With DFT-r2SCAN, we obtain for cubic CaYAuSn in #216 a hull distance of 69 meV/atom, a cohesive energy of the solid of 4.04 eV/atom, a density of states at the Fermi level of 0.31 per eV per atom, a bare Sommerfeld coefficient of 2.88 mJ/(mol K²), a crystal density of 7.27 g/cc and an E_form (SOC) of -0.818 eV/atom.
Calculations on LaRhIn5 in P4/mmm with DFT-r2SCAN yield a hull distance of 0.0 meV/atom, a cohesive energy of the solid of 3.63 eV/atom, a density of states at the Fermi level of 0.33 per eV per atom, a bare Sommerfeld coefficient of 5.46 mJ/(mol K²) and a crystal density of 8.01 g/cc. In the lab, it shows a Sommerfeld coefficient of 5.698 mJ/(mol K²) (from the heat capacity).